First-principles data

GaAl3Ag6Sr2 [P-6m2]
functional: DFT-r2SCAN
remark: doubtful
electronic DOS in a window of about ±0.4 eV centered on the Fermi energy: 0.408 states/eV per atom

HfNbAu [P4/nmm], neutral Hf-on-Nb antisite, 24-atom cell
functional: DFT-r2SCAN
electronic DOS in a window of about ±0.4 eV centered on the Fermi energy: 0.745 states/eV per atom

Au2Ag3Pd5Mg2 [Cm], under 2.5 GPa
functional: LAK
electronic DOS in a window of about ±0.4 eV centered on the Fermi energy: 0.314 states/eV per atom

Al2Zn9Sc3 [C2/m], point defect Zr_Sc (12-fold site), sublattice concentration 1/6
functional: DFT-r2SCAN
electronic DOS in a window of about ±0.4 eV centered on the Fermi energy: 0.427 states/eV per atom

Au3PdIn [P3m1]
functional: DFT (LDA)
electronic DOS in a window of about ±0.4 eV centered on the Fermi energy: 0.356 states/eV per atom

In3Ru2Sc3 [P-62m]
functional: vdW-DF-cx
electronic DOS in a window of about ±0.4 eV centered on the Fermi energy: 0.706 states/eV per atom

AlIn5N3P3 [P3m1], under +5.4% shear between [0001] and [1-100]
functional: DFT-PBEsol
electronic DOS in a window of about ±0.4 eV centered on the Fermi energy: 0.068 states/eV per atom
E_strain: 5.134 meV/atom
σ_shear: 1.579 GPa

Ca3Zn4 [Immm]
functional: DFT-PBEsol
electronic DOS in a window of about ±0.4 eV centered on the Fermi energy: 0.684 states/eV per atom

AuFe4Zr [F-43m], point defect Al_Fe, sublattice concentration 1/16
functional: DFT-PBEsol
electronic DOS in a window of about ±0.4 eV centered on the Fermi energy: 0.891 states/eV per atom
electron spin polarization in an energy window around E_F: -31.82 %
total spin moment per cell: 26.79 μB
largest atomic spin magnetic moment: 1.983 μB

Ir7GeSi6 [P4/mmm]
functional: DFT-r2SCAN
electronic DOS in a window of about ±0.4 eV centered on the Fermi energy: 0.440 states/eV per atom

W5NbTa2 [Pmm2], neutral point defect Va_W (site 2 of 3), 32-site supercell
functional: SOGGA
electronic DOS in a window of about ±0.4 eV centered on the Fermi energy: 0.853 states/eV per atom

TaGaF3 [Pm-3m]
functional: DFT-HSE06
remark: doubtful: a missing or small moment may come from starting with too little spin, or none
electronic DOS in a window of about ±0.4 eV centered on the Fermi energy: 0.896 states/eV per atom

Cs2Cd2SbBi [P4mm]
functional: DFT-PBEsol
remark: doubtful: the k-mesh, or the interpolation on it, may be too coarse
electronic DOS in a window of about ±0.4 eV centered on the Fermi energy: 0.132 states/eV per atom

HfFe2Al [P4/mmm], P4/mmm order with 67% unlike pairs
functional: DFT-PBEsol
electronic DOS in a window of about ±0.4 eV centered on the Fermi energy: 1.058 states/eV per atom
largest atomic spin magnetic moment: 0.391 μB
energy relative to the ordered Fm-3m structure: 45.20 meV/atom

Cu6Ni5Mn [Immm], under 3 GPa
functional: r²SCAN+rVV10
electronic DOS in a window of about ±0.4 eV centered on the Fermi energy: 0.841 states/eV per atom
electron spin polarization in an energy window around E_F: -43.18 %
largest atomic spin magnetic moment: 3.817 μB

Sc3SiSe2 [Immm]
functional: DFT-HSE06
electronic DOS in a window of about ±0.4 eV centered on the Fermi energy: 0.280 states/eV per atom

AlTa8P3 [P422]
functional: DFT-PBEsol
electronic DOS in a window of about ±0.4 eV centered on the Fermi energy: 0.617 states/eV per atom

GaZnRuMn [F-43m], parallel spins
functional: optB86b-vdW
electronic DOS in a window of about ±0.4 eV centered on the Fermi energy: 0.506 states/eV per atom
electron spin polarization in an energy window around E_F: -30.44 %
largest atomic spin magnetic moment: 3.068 μB

Ti2Si3 [P63/mmc], neutral Ti vacancy, 40-atom cell
functional: DFT-PBEsol
electronic DOS in a window of about ±0.4 eV centered on the Fermi energy: 0.565 states/eV per atom

Sc5SeS4 [R-3m], point defect Br_Se, sublattice concentration 1/4
functional: r²SCAN+SOC
electronic DOS in a window of about ±0.4 eV centered on the Fermi energy: 0.528 states/eV per atom

Mn2Ge4SeTe5 [C2/m]
functional: DFT-PBEsol
remark: not the ground state
electronic DOS in a window of about ±0.4 eV centered on the Fermi energy: 0.283 states/eV per atom
electron spin polarization in an energy window around E_F: -10.69 %
largest atomic spin magnetic moment: 4.020 μB

La2Pd4AgSi3 [P-4m2], Al substituting for Si (4-fold site), 1 in 12
functional: r²SCAN+SOC
electronic DOS in a window of about ±0.4 eV centered on the Fermi energy: 0.549 states/eV per atom

La3SnO2 [I4/mmm], neutral La vacancy (4-fold site), 30-atom cell
functional: optPBE-vdW
electronic DOS in a window of about ±0.4 eV centered on the Fermi energy: 0.295 states/eV per atom

AgSrBr6 [P-1]
functional: DFT-PBEsol
electronic DOS in a window of about ±0.4 eV centered on the Fermi energy: 0.326 states/eV per atom
VRH shear modulus G: 5.31 GPa
modulus of elasticity (Hill average): 13.78 GPa
Poisson's ratio (Voigt–Reuss–Hill average): 0.297
aggregate compressional wave velocity V_P: 2.124 km s⁻¹
isotropic aggregate V_S: 1.141 km s⁻¹

MgNb2C [Cm]
functional: HSE03
remark: doubtful: the average over energy may be far from the value at the Fermi level itself, and can even change the other way
electronic DOS in a window of about ±0.4 eV centered on the Fermi energy: 0.469 states/eV per atom

In2TaAlB8 [P6/mmm]
functional: r²SCAN+SOC
electronic DOS in a window of about ±0.4 eV centered on the Fermi energy: 0.251 states/eV per atom

Y2CrFe [R3m], Ni substituting for Cr, 1 in 7
functional: DFT-r2SCAN
electronic DOS in a window of about ±0.4 eV centered on the Fermi energy: 1.038 states/eV per atom

Sc6Y2O [Fm-3m], point defect N_O, sublattice concentration 1/4
functional: DFT-HSE06
electronic DOS in a window of about ±0.4 eV centered on the Fermi energy: 1.201 states/eV per atom

In2Au2Ni3 [R-3m]
functional: SOGGA
electronic DOS in a window of about ±0.4 eV centered on the Fermi energy: 0.596 states/eV per atom

InAlNi8Sc2 [Immm]
functional: HSE12s
electronic DOS in a window of about ±0.4 eV centered on the Fermi energy: 0.432 states/eV per atom
mixing energy relative to ScNi4Al and ScNi4In in the Cmmm structure: -2.435 meV/atom

Cu2Pd3 [C2/m]
functional: MS1
electronic DOS in a window of about ±0.4 eV centered on the Fermi energy: 0.843 states/eV per atom

USbTe [P4/nmm]
functional: AM05
electronic DOS in a window of about ±0.4 eV centered on the Fermi energy: 2.269 states/eV per atom
electron spin polarization in an energy window around E_F: 86.17 %
largest atomic spin magnetic moment: 2.342 μB
measured: ordered moment 1.93 μB (tetragonal P4/nmm, single crystal, for U, magnetization)